Calculated properties

- LaPdSi in I4_1md, no. 109: DFT (r2SCAN) resistivity at 300 K (a) 73 μΩ cm, resistivity at 300 K (c) 110 μΩ cm
- YPdSn in P-62m, no. 189: PBEsol+SOC resistivity at 300 K (a) 42 μΩ cm, resistivity at 300 K (c) 22 μΩ cm
- Mn2RuSn in I-4m2: DFT (PBEsol) resistivity at 300 K (a) 48 μΩ cm, resistivity at 300 K (c) 28 μΩ cm
- SrPd2As2 in I4/mmm, no. 139: DFT (r2SCAN) resistivity at 300 K (a) 42 μΩ cm, resistivity at 300 K (c) 19 μΩ cm [lab value: resistivity = 20 μΩ cm (in the basal plane, 300 K, four-probe ac)]